intermetallic Hf₅NbCo₄ (P4/mmm) by r2SCAN meta-GGA => volume per atom 16.8 Å^3/atom
inverse perovskite InLa₃N by r2SCAN meta-GGA => volume per atom 27.2 Å^3/atom [measured: volume = 26.96 Å³/atom (diffraction)]
BiScSnO5 (Pna21) by r2SCAN+rVV10 => volume per atom 12.8 Å^3/atom
intermetallic PdAuAgIn (I4̄m2) by HSE06 hybrid DFT => volume per atom 17.5 Å^3/atom
V2Se3 (P21/m) by PET-OMat-S (machine-learned potential) => volume per atom 18.7 Å^3/atom
C₁₂H₁₆Cl₄N₂O₆Pd (P1̄) by r2SCAN+rVV10 => volume per atom 10.7 Å^3/atom [measured: volume = 11.31 Å³/atom (173 K, diffraction)]
intermetallic PtZn₂In (I4̄m2) by DFT-LDA => volume per atom 15.1 Å^3/atom
chromium fluoride (CrF₅) (Pnma) by r2SCAN+U+rVV10 => volume per atom 13.4 Å^3/atom